With r2SCAN+rVV10, we obtain for Ba6 N1 Sb2 (Cmce) a calculated band gap with spin-orbit coupling of 0.00 eV. With DFT (r2SCAN), we obtain for intermetallic YNiRhSn (F-43m) a net moment of 0.00 μB per atom. With DFT (r2SCAN), we obtain for As2 Rh1 Si3 (P1) an energy above hull of 77 meV/atom, a cohesive energy of 4.49 eV/atom and a density of 5.18 g/cm³. Calculations on Br4 In2 Se1 (I4/mmm) with hybrid DFT (HSE06) yield a lowest optical phonon at the zone centre (negative if imaginary) of 18.58 cm⁻¹. With r2SCAN+U and PBEsol+U, we obtain for SnV4S8 (F-43m) (remark: signs depend on the cell's orientation) a piezoelectric stress coefficient (e34) of -0.04 C/m² and a piezoelectric stress coefficient (e36) of 0.09 C/m². With DFT (r2SCAN), we obtain for Cs2 O13 P3 Sb3 (P-1) a mean Bader charge (Cs) of 0.91 e, a mean Bader charge (Sb) of 2.05 e, a mean Bader charge (P) of 3.86 e and a mean Bader charge (O) of -1.50 e. With hybrid DFT (HSE06), we obtain for Cr1 S4 Se2 W2 (P3m1) a calculated widest gap near the Fermi level of 1.030 eV and a calculated gap between filled and empty levels of 1.030 eV. Calculations on O5 Te1 Tl4 (P-1) with DFT (r2SCAN) yield an energy above hull of 34 meV/atom, a cohesive energy of 3.40 eV/atom, a density of 9.09 g/cm³ and a formation energy with spin-orbit coupling of -0.852 eV/atom. With hybrid DFT (HSE06), we obtain for Mg1 Ni1 O7 P2 (C2) a sizes of the largest moments within atomic spheres (Ni) of 1.75 μB. With DFT (r2SCAN), we obtain for a (0001) slab of magnesium iron aluminum silicide Mg$_{3}$FeAl$_{9}$Si$_{5}$ (P-62m) (top layer 2 Si, then 3 Al and, on the other side, top layer Mg$_{3}$Si, then 2 Si) a mean surface energy of 0.95 J/m² and a mean tensile surface stress averaged over directions of 0.6 N/m. With hybrid DFT (HSE06), we obtain for the yttrium manganese fluoride YMnF$_{5}$ (C2/c) a calculated least direct gap of 5.57 eV. With DFT (r2SCAN), we obtain for a random mixed crystal of Sn$_{0.619}$S$_{0.381}$O$_{2}$ (P4$_{2}$/mnm) (remark: The cell didn't keep the structure that is given, since its atoms moved up to 1.0 Å from their sites, so its values are those of a distorted form; Its mixing energy is beyond any such alloy's, so the calculation probably failed) an energy of formation of -1.37 eV per atom. Calculations on intermetallic FeNiAl$_{2}$ (P4/mmm) with DFT (r2SCAN) (remark: metallic, and in good metals electrons carry most of the heat) yield a bulk over shear modulus of 1.38, a longitudinal sound speed of 6.84 km/s, a transverse sound speed of 4.16 km/s, a mean sound speed of 4.59 km/s, a Debye temperature of 599 K and a minimum lattice thermal conductivity of 1.6 W/(m K). Calculations on an O-site vacancy in N2 O3 Ti3 (Cmcm) (frac. coords [0, 0.04, 0.12], Wyckoff symbol 8f) with hybrid DFT (HSE06) (remark: further charges may be stable) yield a transition level above valence band (+2/+1) of 2.69 eV, a transition level below conduction band (+2/+1) of 0.04 eV, a transition level above valence band (+1/0) of 2.72 eV and a transition level below conduction band (+1/0) of 0.01 eV. With DFT (r2SCAN), we obtain for the mercury cadmium telluride HgCdTe$_{2}$ (I-42d) a volume of 35.4 Å³ per atom. With vdW-DF-cx, we obtain for CaWO4 (I41/a) an energy of formation of -2.96 eV per atom. In the lab, it shows a formation enthalpy of -1645.2 kJ/mol (single crystal, 298 K). Calculations on the intermetallic IrZnGa (10-10) surface (P-62m) (20.5 Å thick layer) with hybrid DFT (HSE06) yield a work function of 4.57 eV. With r2SCAN linear response, Monte Carlo, we obtain for zincblende CoO a Néel temperature by linear response of 55 K. In the lab, CoO (rock salt, Fm-3m) shows a Néel temperature of 290 K. With hybrid DFT (HSE06), we obtain for Au2 Ge7 La4 Ni6 Si1 (I-42m) (+1% isotropic strain within the (001) plane) a volume of 17.9 Å³ per atom. Calculations on a Bi-site vacancy in bismuth scandium oxide BiScO$_{3}$ (Pnma) (Wyckoff position 4c at (0.11, 0.25, 0.19)) with r2SCAN with HSE06 band edges (remark: The perfect crystal gains by a distortion that a defect or a carrier set off in another calculation, so it is probably unstable at 0 K, and these numbers are for the undistorted form) yield a unpaired electrons (charge +1) of 0.00, a unpaired electrons (charge 0) of 1, a unpaired electrons (charge -1) of 0.00, a unpaired electrons (charge -2) of 1 and a unpaired electrons (charge -3) of 0.00. With GW (G₀W₀@r2SCAN), we obtain for WSeS (P-6m2) a calculated least direct gap of 1.30 eV, a quasiparticle weight at valence top of 0.76, a quasiparticle weight at conduction bottom of 0.76, a calculated band gap with spin-orbit coupling of 1.05 eV and a calculated least direct gap with spin-orbit coupling of 1.05 eV. In the lab, WSeS (P3m1) shows an optical gap of 1.9 eV (film, 1 layer, 0 K, photoluminescence). In the lab, WSeS (alloy, P63/mmc) shows an optical gap of 1.77 eV (1 layer, micro-photoluminescence peak). Calculations on Y2Be2SiO7 (P-421m) with DFT (r2SCAN) yield a field gradient Vzz (Si) of 0.24 ×10²¹ V/m² and a field gradient's asymmetry (Si) of 0.00. With DFT (r2SCAN), we obtain for TaCrSi (Pnma) a sizes of spin moments (with spin-orbit coupling, Cr) of 2.24 μB. Calculations on intermetallic TaNbMnRu (P4mm) with DFT (r2SCAN) yield a colour CIELAB (L*) of 79, a colour CIELAB (a*) of -1, a colour CIELAB (b*) of -4 and a colour CIELAB (C*) of 4.